First-principles data

At the r2SCAN+rVV10 level, orthorhombic BiAuNa2 (space group No. 63) shows a Cv (T = 50 K) of 54.8 J/(mol K), a Cv (T = 100 K) of 82.0 J/(mol K), a Cv (T = 200 K) of 94.4 J/(mol K), a Cv (T = 298 K) of 97.2 J/(mol K), a Cv (T = 600 K) of 99.2 J/(mol K) and a Cv (T = 1000 K) of 99.6 J/(mol K). At the r2SCAN+rVV10 level, tetragonal MnZnTe2 (space group No. 115) shows a Cv (T = 50 K) of 42.4 J/(mol K), a Cv (T = 100 K) of 73.6 J/(mol K), a Cv (T = 200 K) of 91.6 J/(mol K), a Cv (T = 298 K) of 96.0 J/(mol K), a Cv (T = 600 K) of 98.8 J/(mol K) and a Cv (T = 1000 K) of 99.6 J/(mol K). According to DFT-r2SCAN, monoclinic Au2CuF8 (space group No. 14) has a Cv (T = 50 K) of 62 J/(mol K), a Cv (T = 100 K) of 124 J/(mol K), a Cv (T = 200 K) of 196 J/(mol K), a Cv (T = 298 K) of 229 J/(mol K), a Cv (T = 600 K) of 261 J/(mol K) and a Cv (T = 1000 K) of 270 J/(mol K). According to DFT-r2SCAN, orthorhombic BZBP (Ba3ZnB5O10(PO4)) (space group No. 31) has a Cv (T = 50 K) of 77 J/(mol K), a Cv (T = 100 K) of 168 J/(mol K), a Cv (T = 200 K) of 286 J/(mol K), a Cv (T = 298 K) of 367 J/(mol K), a Cv (T = 600 K) of 502 J/(mol K) and a Cv (T = 1000 K) of 557 J/(mol K). According to DFT-r2SCAN, tetragonal CuK2Cs4Si2O8 (space group No. 136) has a Cv (T = 50 K) of 126 J/(mol K), a Cv (T = 100 K) of 211 J/(mol K), a Cv (T = 200 K) of 294 J/(mol K), a Cv (T = 298 K) of 338 J/(mol K), a Cv (T = 600 K) of 394 J/(mol K) and a Cv (T = 1000 K) of 413 J/(mol K). According to r2SCAN+U, La2NiCoO6 (space group R-3) has a Cv (T = 50 K) of 32 J/(mol K), a Cv (T = 100 K) of 87 J/(mol K), a Cv (T = 200 K) of 164 J/(mol K), a Cv (T = 298 K) of 202 J/(mol K), a Cv (T = 600 K) of 235 J/(mol K) and a Cv (T = 1000 K) of 244 J/(mol K). According to r2SCAN+rVV10, triclinic Sb8Se3S9 (space group No. 2) has a Cv (T = 50 K) of 182 J/(mol K), a Cv (T = 100 K) of 332 J/(mol K), a Cv (T = 200 K) of 440 J/(mol K), a Cv (T = 298 K) of 470 J/(mol K), a Cv (T = 600 K) of 492 J/(mol K) and a Cv (T = 1000 K) of 496 J/(mol K). According to DFT-r2SCAN, orthorhombic BeSiAsP (space group No. 24) has a Cv (T = 50 K) of 10.4 J/(mol K), a Cv (T = 100 K) of 30.8 J/(mol K), a Cv (T = 200 K) of 61.6 J/(mol K), a Cv (T = 298 K) of 78.0 J/(mol K), a Cv (T = 600 K) of 93.2 J/(mol K) and a Cv (T = 1000 K) of 97.2 J/(mol K). At the DFT-r2SCAN level, Cu2ZnGeSe2S2 (space group Fmm2) shows a Cv (T = 50 K) of 59.2 J/(mol K), a Cv (T = 100 K) of 119.2 J/(mol K), a Cv (T = 200 K) of 169.6 J/(mol K), a Cv (T = 298 K) of 184.8 J/(mol K), a Cv (T = 600 K) of 196.0 J/(mol K) and a Cv (T = 1000 K) of 198.4 J/(mol K). At the DFT-r2SCAN level, gadolinium aluminate perovskite (GdAlO3) shows a Cv (T = 50 K) of 12.0 J/(mol K), a Cv (T = 100 K) of 31.5 J/(mol K), a Cv (T = 200 K) of 69.0 J/(mol K), a Cv (T = 298 K) of 91.5 J/(mol K), a Cv (T = 600 K) of 114.5 J/(mol K) and a Cv (T = 1000 K) of 121.0 J/(mol K). At the r2SCAN+U level, triclinic FeGeF6 (space group No. 2) shows a Cv (T = 50 K) of 29.6 J/(mol K), a Cv (T = 100 K) of 73.6 J/(mol K), a Cv (T = 200 K) of 132.8 J/(mol K), a Cv (T = 298 K) of 161.6 J/(mol K), a Cv (T = 600 K) of 188.0 J/(mol K) and a Cv (T = 1000 K) of 195.2 J/(mol K). At the r2SCAN+rVV10 level, triclinic C12H10Cl2HgN2O4 (space group No. 2) shows a Cv (T = 50 K) of 96 J/(mol K), a Cv (T = 100 K) of 170 J/(mol K), a Cv (T = 200 K) of 254 J/(mol K), a Cv (T = 298 K) of 329 J/(mol K), a Cv (T = 600 K) of 508 J/(mol K) and a Cv (T = 1000 K) of 626 J/(mol K). At the r2SCAN+U level, orthorhombic NiBi2O6 (space group No. 58) shows a Cv (T = 50 K) of 28.8 J/(mol K), a Cv (T = 100 K) of 73.8 J/(mol K), a Cv (T = 200 K) of 143.1 J/(mol K), a Cv (T = 298 K) of 178.2 J/(mol K), a Cv (T = 600 K) of 210.6 J/(mol K) and a Cv (T = 1000 K) of 219.6 J/(mol K). At the DFT-r2SCAN level, monoclinic DySCl (space group No. 14) shows a Cv (T = 50 K) of 22.5 J/(mol K), a Cv (T = 100 K) of 46.2 J/(mol K), a Cv (T = 200 K) of 64.5 J/(mol K), a Cv (T = 298 K) of 69.9 J/(mol K), a Cv (T = 600 K) of 73.5 J/(mol K) and a Cv (T = 1000 K) of 74.4 J/(mol K). At the DFT-r2SCAN level, orthorhombic Na4VO5H (space group No. 62) shows a Cv (T = 50 K) of 42 J/(mol K), a Cv (T = 100 K) of 108 J/(mol K), a Cv (T = 200 K) of 179 J/(mol K), a Cv (T = 298 K) of 211 J/(mol K), a Cv (T = 600 K) of 248 J/(mol K) and a Cv (T = 1000 K) of 260 J/(mol K). At the DFT-r2SCAN level, body-centered tetragonal indium (In) shows a Cv (T = 50 K) of 19.2 J/(mol K), a Cv (T = 100 K) of 23.2 J/(mol K), a Cv (T = 200 K) of 24.5 J/(mol K), a Cv (T = 298 K) of 24.7 J/(mol K), a Cv (T = 600 K) of 24.9 J/(mol K) and a Cv (T = 1000 K) of 24.9 J/(mol K). Experimentally, In (I4/mmm) has a heat capacity of 26.7 J/(mol K) (298.15 K, evaluated compilation). According to r2SCAN+rVV10, BaInAlTe4 (space group P4/nbm) has a Cv (T = 50 K) of 88.9 J/(mol K), a Cv (T = 100 K) of 133.7 J/(mol K), a Cv (T = 200 K) of 160.3 J/(mol K), a Cv (T = 298 K) of 168.0 J/(mol K), a Cv (T = 600 K) of 172.9 J/(mol K) and a Cv (T = 1000 K) of 174.3 J/(mol K). At the r2SCAN+rVV10 level, tetragonal ZnCs3Cl5 (space group No. 140) shows a Cv (T = 50 K) of 123.3 J/(mol K), a Cv (T = 100 K) of 177.3 J/(mol K), a Cv (T = 200 K) of 207.9 J/(mol K), a Cv (T = 298 K) of 216.9 J/(mol K), a Cv (T = 600 K) of 222.3 J/(mol K) and a Cv (T = 1000 K) of 224.1 J/(mol K). According to DFT-r2SCAN, orthorhombic lithium thioindate (LiInS2) (space group No. 33) has a Cv (T = 50 K) of 23.2 J/(mol K), a Cv (T = 100 K) of 47.2 J/(mol K), a Cv (T = 200 K) of 77.2 J/(mol K), a Cv (T = 298 K) of 88.4 J/(mol K), a Cv (T = 600 K) of 96.8 J/(mol K) and a Cv (T = 1000 K) of 98.8 J/(mol K). In the lab, it shows a heat capacity of 92.8 J/(mol K) (300 K). According to r2SCAN+rVV10, monoclinic V2BaF12 (space group No. 5) has a Cv (T = 50 K) of 81 J/(mol K), a Cv (T = 100 K) of 158 J/(mol K), a Cv (T = 200 K) of 250 J/(mol K), a Cv (T = 298 K) of 298 J/(mol K), a Cv (T = 600 K) of 350 J/(mol K) and a Cv (T = 1000 K) of 364 J/(mol K). According to r2SCAN+U, tetragonal Mn2ZnF6 (space group No. 136) has a Cv (T = 50 K) of 38.7 J/(mol K), a Cv (T = 100 K) of 101.7 J/(mol K), a Cv (T = 200 K) of 171.0 J/(mol K), a Cv (T = 298 K) of 196.2 J/(mol K), a Cv (T = 600 K) of 216.9 J/(mol K) and a Cv (T = 1000 K) of 221.4 J/(mol K). At the DFT-r2SCAN level, tetragonal CdAg2O4 (space group No. 88) shows a Cv (T = 50 K) of 28.7 J/(mol K), a Cv (T = 100 K) of 65.8 J/(mol K), a Cv (T = 200 K) of 114.1 J/(mol K), a Cv (T = 298 K) of 139.3 J/(mol K), a Cv (T = 600 K) of 163.8 J/(mol K) and a Cv (T = 1000 K) of 170.8 J/(mol K). At the r2SCAN+rVV10 level, cubic Cd4TeSe3 (space group No. 215) shows a Cv (T = 50 K) of 92.8 J/(mol K), a Cv (T = 100 K) of 152.8 J/(mol K), a Cv (T = 200 K) of 185.6 J/(mol K), a Cv (T = 298 K) of 192.8 J/(mol K), a Cv (T = 600 K) of 197.6 J/(mol K) and a Cv (T = 1000 K) of 199.2 J/(mol K). At the DFT-r2SCAN level, monoclinic Sc2O5Se (space group No. 14) shows a Cv (T = 50 K) of 20.0 J/(mol K), a Cv (T = 100 K) of 58.4 J/(mol K), a Cv (T = 200 K) of 117.6 J/(mol K), a Cv (T = 298 K) of 149.6 J/(mol K), a Cv (T = 600 K) of 184.0 J/(mol K) and a Cv (T = 1000 K) of 193.6 J/(mol K). According to r2SCAN+rVV10, monoclinic C7H5Br2O2Re (space group No. 11) has a Cv (T = 50 K) of 71 J/(mol K), a Cv (T = 100 K) of 114 J/(mol K), a Cv (T = 200 K) of 167 J/(mol K), a Cv (T = 298 K) of 211 J/(mol K), a Cv (T = 600 K) of 301 J/(mol K) and a Cv (T = 1000 K) of 354 J/(mol K). At the DFT-r2SCAN level, orthorhombic CaLaO4B (space group No. 62) shows a Cv (T = 50 K) of 21.7 J/(mol K), a Cv (T = 100 K) of 59.5 J/(mol K), a Cv (T = 200 K) of 102.9 J/(mol K), a Cv (T = 298 K) of 125.3 J/(mol K), a Cv (T = 600 K) of 155.4 J/(mol K) and a Cv (T = 1000 K) of 166.6 J/(mol K). At the DFT-r2SCAN level, orthorhombic cesium hydroxide (CsOH) (space group No. 62) shows a Cv (T = 50 K) of 26.7 J/(mol K), a Cv (T = 100 K) of 40.2 J/(mol K), a Cv (T = 200 K) of 48.9 J/(mol K), a Cv (T = 298 K) of 54.3 J/(mol K), a Cv (T = 600 K) of 62.1 J/(mol K) and a Cv (T = 1000 K) of 66.0 J/(mol K). Experimentally, CsOH (Cmcm) has a heat capacity of 16.22 cal/(mol K) (298 K). At the r2SCAN+rVV10 level, rhombohedral germanium phosphide (GeP) (space group No. 166) shows a Cv (T = 50 K) of 10.8 J/(mol K), a Cv (T = 100 K) of 22.8 J/(mol K), a Cv (T = 200 K) of 37.8 J/(mol K), a Cv (T = 298 K) of 43.6 J/(mol K), a Cv (T = 600 K) of 48.2 J/(mol K) and a Cv (T = 1000 K) of 49.2 J/(mol K). Experiment gives GeP (C2/m) a heat capacity of 44.36 J/(mol K) (298.15 K, low-temperature calorimetry). At the r2SCAN+rVV10 level, rhombohedral Sn4As3 (space group No. 166) shows a Cv (T = 50 K) of 86.1 J/(mol K), a Cv (T = 100 K) of 140.7 J/(mol K), a Cv (T = 200 K) of 165.2 J/(mol K), a Cv (T = 298 K) of 170.1 J/(mol K), a Cv (T = 600 K) of 173.6 J/(mol K) and a Cv (T = 1000 K) of 174.3 J/(mol K). According to DFT-r2SCAN, monoclinic Ga2Ag2TeS3 (space group No. 5) has a Cv (T = 50 K) of 73.6 J/(mol K), a Cv (T = 100 K) of 124.8 J/(mol K), a Cv (T = 200 K) of 171.2 J/(mol K), a Cv (T = 298 K) of 185.6 J/(mol K), a Cv (T = 600 K) of 196.0 J/(mol K) and a Cv (T = 1000 K) of 198.4 J/(mol K). According to DFT-r2SCAN, ZrVSi (space group P4/nmm) has a Cv (T = 50 K) of 8.1 J/(mol K), a Cv (T = 100 K) of 30.6 J/(mol K), a Cv (T = 200 K) of 56.4 J/(mol K), a Cv (T = 298 K) of 65.4 J/(mol K), a Cv (T = 600 K) of 72.3 J/(mol K) and a Cv (T = 1000 K) of 73.8 J/(mol K). At the DFT-r2SCAN level, orthorhombic gadolinium cuprate (Gd2CuO4) (space group No. 64) shows a Cv (T = 50 K) of 26.6 J/(mol K), a Cv (T = 100 K) of 66.5 J/(mol K), a Cv (T = 200 K) of 119.7 J/(mol K), a Cv (T = 298 K) of 144.2 J/(mol K), a Cv (T = 600 K) of 165.9 J/(mol K) and a Cv (T = 1000 K) of 171.5 J/(mol K).